Calculated properties

1. rhombohedral RbYS$_{2}$(10$\bar{1}$1) on orthorhombic Ca$_{3}$SiO(001): r2SCAN+rVV10 work of separation 0.618 J/m², shortest distance across 2.74 Å, interface dipole -0.538 eV
2. BaLaAu$_{4}$ (space group I$\bar{4}$m2): DFT-r2SCAN states at the Fermi level per eV per atom of its element (Ba 5d) 0.61, states at the Fermi level per eV per atom of its element (La 5d) 1.10, states at the Fermi level per eV per atom of its element (La 4f) 0.13, states at the Fermi level per eV per atom of its element (Au 5d) 0.061
3. Pt$_{12}$Cu$_{3}$Ga (space group P4/mmm): DFT-r2SCAN unscreened plasma energy of free electrons 4.97 eV, least unscreened plasma energy over polarisations 4.76 eV, plasmonic quality −ε1/ε2 at 633 nm 0.76, sunlight absorbed by an opaque piece 26 %, daylight through a 10 nm film 20 %, width of hyperbolic range 0.00 eV
4. YC$_{2}$/BP(001) Schottky junction: DFT-r2SCAN interface energy -0.04 J/m²
5. Cd$_{2}$SnCl$_{8}$ (space group I$\bar{4}$2m): r2SCAN+rVV10 nearest neighbours (Sn–Cl) 2.30 Å, nearest neighbours (Cd–Cl) 2.46 Å
6. hafnium silicon telluride (HfSiTe) (space group P4/nmm): r2SCAN+rVV10 interband ε2 (3 eV) 12, interband ε2 (5 eV) 13
7. Ni12CuAl3 (space group P4/mmm): DFT-r2SCAN volume 10.9 Å³ per atom
8. Y$_{5}$Pd$_{2}$In$_{4}$ (space group Pbam): DFT-r2SCAN resistivity times mean free path along worst axis 47.0 ×10⁻¹⁶ Ω m²
9. MgPdSi$_{2}$ (space group P2$_{1}$/m): DFT-r2SCAN interband ε2 (3 eV) 19, interband ε2 (5 eV) 7.7
10. Ta$_{2}$Sn (space group P6$_{3}$/mmc): DFT-r2SCAN volume 18.9 Å³ per atom
11. InAl$_{2}$Ga$_{2}$BP$_{6}$ (space group Cm): DFT-r2SCAN formation energy -0.40 eV per atom
12. cubic distrontium silicide, -1.6% biaxial strain in the (001) plane: vdW-DF-cx volume 35.1 Å³ per atom; vs experiment: unstrained Sr2Si (Pnma): volume 33.35 Å³/atom (diffraction)
13. In3GaBi (space group P21/m): r2SCAN+rVV10 calculated band gap 0.00 eV
14. BaCu$_{9}$Ge$_{4}$ (space group I4/mcm): DFT-r2SCAN elastic constant (C11) 191 GPa, elastic constant (C12) 91.3 GPa, elastic constant (C13) 65.5 GPa, elastic constant (C33) 202 GPa, elastic constant (C44) 59.4 GPa, elastic constant (C66) 64.4 GPa
15. La$_{4}$Al$_{3}$FeC$_{4}$N$_{4}$ (space group I$\bar{4}$2m): MACE-MPA-0 (machine-learned potential) formation energy -0.56 eV per atom
16. HfSn2GeO8 (space group Cmm2): DFT-PBEsol (remark: without LO-TO splitting) highest zone-center phonon 770 cm⁻¹
17. Sr2P2S6 (space group P21/c): DFT-r2SCAN calculated band gap 3.55 eV
18. Be$_{3}$CdZn$_{3}$Se$_{7}$ (space group R3m): DFT-PBEsol hole mass (harmonic mean over directions) 0.498 m_e, shear modulus (Hill average) 31.38 GPa, Young's modulus (Hill average) 81.37 GPa, elastic constant C11 109.0 GPa, elastic constant C12 42.49 GPa
19. AgNi$_{2}$IO$_{6}$ (space group R3): r2SCAN+U nearest neighbours (I–O) 1.90 Å, nearest neighbours (Ni–O) 2.02 Å, nearest neighbours (Ag–O) 2.27 Å
20. ordered CdTe$_{0.5}$Se$_{0.5}$ (space group I$\bar{4}$2d): r2SCAN + spin-orbit coupling (remark: The undoped crystal's own electrons and holes change the coefficient by 10 μV/K or more up to 10¹⁸ per cm³ at 900 K, and the second set's often at heavier doping and lower temperature too. Those values hang on the gap, and on giving electrons and holes the same relaxation time. r2SCAN usually makes a gap too narrow. HSE06 gives these bands a gap of 1.27 eV) undoped conductivity over relaxation time (a, 600 K) 0.00054 ×10¹⁸ per Ω m s, undoped conductivity over relaxation time (a, 900 K) 0.019 ×10¹⁸ per Ω m s, undoped conductivity over relaxation time (c, 600 K) 0.00055 ×10¹⁸ per Ω m s, undoped conductivity over relaxation time (c, 900 K) 0.019 ×10¹⁸ per Ω m s
21. Cs$_{11}$Be$_{3}$Ge$_{4}$F$_{13}$ (space group R3), (02$\bar{2}$1) slab: DFT-r2SCAN (remark: may be polar) surface energy 0.20 J/m²
22. CsCuZnTiSe$_{4}$ (space group Ama2): HSEsol formation energy -1.08 eV per atom
23. Cd$_{2}$LaZn$_{3}$ (space group P6/mmm): DFT-PBEsol volume 19.9 Å³ per atom
24. Sr2AuN (space group Cmcm, No. 63): DFT-r2SCAN mean on site force constant (Sr) 92 N/m, mean on site force constant (Au) 31 N/m, mean on site force constant (N) 86 N/m